MnP-type PtSi, (111) face / r²SCAN / E_vac − EF 5.14 eV; vs lab value: PtSi (Pnma): work function 4.97 eV
SrHgO2 (R-3m, rhombohedral) / r²SCAN with independent particles and HSE06's gap, where absorption reaches 1 per μm (remark: by direct transitions alone, 0.40 eV above the indirect gap) / threshold energy hν for an absorption coefficient of 1 per micron 4.38 eV
cubic BaCl2 (Fm-3m) / GW (G0W0 from PBE) / calculated band gap 7.88 eV
GaBNP (P3m1, trigonal), (0001) biaxial strain, ε = +3.6% / PBEsol / isotropic shear modulus μ (Hill approximation) 107.8 GPa / Hill-averaged Young's modulus 252.2 GPa / C11 276.5 GPa / C12 37.51 GPa / C13 35.26 GPa
CaCuSbAs (P4/nmm, tetragonal), wavelength: 633, thickness: 10 / PBEsol / minimum plasma energy over polarizations 2.52 eV / reflectivity R(λ = 633 nm) 58 % / −ε′/ε″ (633 nm) 0.72 / perceptual lightness L* 71 / color coordinate a* 16 / b* component in CIE L*a*b* color space 10
wurtzite ZnO, (0001) biaxial strain, ε = +1% / PBEsol on HSE06 bands+SOC / electron mobility (directional average, 300 K) 309.9 cm2/V·s / average electron mobility μe parallel to the strain plane at 300 K 340.9 cm2/V·s / out-of-plane electron mobility at 300 K under in-plane strain 248.1 cm2/V·s; vs lab value: unstrained ZnO (zincite, P63mc): electron mobility 200 cm²/(V s) (lattice mobility)
CrMnCoSi (F-43m) / r²SCAN / calculated density 6.88 g/cm³ / energy relative to the most stable decomposition products 13 meV per atom / atomization energy per atom 4.37 eV per atom / DOS at EF 0.31 per eV per atom
Fe2PtNi (P2/m), +0.75% biaxial strain in the (001) plane / PET-OMat-S (machine-learned potential) / strain energy 1.559 meV per atom / average in-plane stress (tensile positive) 2.574 GPa
trirutile LiCoFeF6 / r²SCAN+U / maximum altermagnetic spin splitting 0.22 eV / average altermagnetic spin splitting 0.031 eV / E(lowest non-altermagnetic order) − E(lowest altermagnetic order) 0.4 meV per magnetic atom
silver subfluoride (Ag2F) (P-3m1), +1% uniaxial strain along [1-100] / PBEsol / lowest zone-center optical phonon frequency (negative if imaginary) 80.41 cm-1 / total EPC strength λ 0.279 / electronic mean free path at T = 300 K 16.30 nm
BC (F-43m) / r²SCAN / net spin moment 0.00 μB/atom
NbCo2Al (P4/mmm, tetragonal) / r²SCAN / lowest zone-center optical phonon frequency (negative if imaginary) 167.2 cm-1
TiAl2 (P-3m1) / PBEsol / volume per atom 16.3 A^3/atom; vs lab value: TiAl2 (Cmmm): volume 16.09 Å³/atom (diffraction)
Mg4O(SO4)3 (I-43m, cubic) / PBE / calculated density 2.61 g/cm³ / energy relative to the most stable decomposition products 113 meV per atom / atomization energy per atom 4.67 eV per atom
AlF3·H2O (Cm) / HSE06 / calculated band gap 8.81 eV
MgO (Fm-3m, cubic), -3.6% (111) biaxial strain, out-of-plane dimension fixed / LAK / electron effective mass 0.39 m0
EuBeF4 (I4_1/a, tetragonal) / r²SCAN+rVV10 / net spin moment 1.17 μB/atom
PbCdS2 (R-3m, rhombohedral) / r²SCAN+rVV10 / shear modulus 29 GPa / Young's modulus (Y) 76 GPa
LiInSb (F-43m, cubic), wavelength: 250, thickness: 10 / r²SCAN / b* component in CIE L*a*b* color space 4 / CIE 1976 a,b chroma 16 / solar-weighted absorptance of a planar surface 48 % / daylight transmission through a film of thickness 10 nm 23 % / bandwidth of hyperbolic dispersion 0.00 eV
Rb3La2Ta3O12 (P1) / r²SCAN / net spin moment 0.00 μB/atom
pyrite-type OsTe2 / MS2 / volume per atom 21.6 A^3/atom; vs lab value: volume 21.81 Å³/atom (diffraction)
Ba2P7Br (P2_1/m, monoclinic) / r²SCAN+rVV10 / calculated lowest direct bandgap 2.05 eV
WS2 (P63/mmc), sheet, 5 layers / MACE-MPA-0+D3(BJ) (machine-learned potential) / energy of cleavage 0.50 J m⁻²
Nb2WMo (P2/m, monoclinic) / PBE / calculated band gap 0.00 eV
marcasite-type FeSe2 (Pnnm) / PBEsol / maximum distance from Fe to its first-shell neighbors 2.344 Å
Mn(NH3)Te (P21/m) / r²SCAN+rVV10 / volume per atom 17.5 A^3/atom
AlB2-type ZrB2, -2.4% (11-20) biaxial strain, out-of-plane dimension fixed / PET-OMat-S (machine-learned potential) (remark: without LO-TO splitting) / highest-frequency Γ mode without LO–TO splitting 821 cm-1
Mn2FeSn3 (Cmmm) / r²SCAN / calculated density 7.47 g/cm³ / atomization energy per atom 3.50 eV per atom / DOS at EF 0.377 per eV per atom
Ca2MnWO6 (R3, rhombohedral) / G0W0 from r²SCAN / smallest direct QP gap between same-spin bands from single-shot GW on r2SCAN 3.08 eV / spin splitting of the conduction band edge (r2SCAN+G0W0) 0.00 eV / Eg (G0W0/r2SCAN) 3.01 eV / VBM spin splitting from G0W0 with an r2SCAN starting point 0.00 eV
pyrochlore WO3 / r²SCAN+rVV10 / E_form -2.26 eV per atom; vs lab value: WO3 (P21/c): formation enthalpy -842.9 kJ/mol
LiMo2Te4F (P6_3/mmc, hexagonal) / r²SCAN+rVV10 with independent particles and HSE06's gap / ion-clamped dielectric constant within the independent-particle approximation (IPA) 12.12 / variation of the optical absorption onset with polarisation 0.44 eV / linear absorption coefficient at a wavelength of 589 nm 35.23 per μm
LuTi2Se4 (C2/m, monoclinic), double counting: fixed, kelvin: 600 / PBEsol+DMFT at 600 K with a fixed double counting, paramagnetic / gap in the paramagnetic DMFT spectral function 0.0 eV / DMFT mass enhancement 1.9 / γ_DMFT per f.u. 34.5 mJ/(mol K²) / largest long-lived local moment along one axis in paramagnetic DMFT 0.8 μB / largest equal-time local moment ⟨m_z²⟩^(1/2) from dynamical mean-field theory (DMFT) 1.70 μB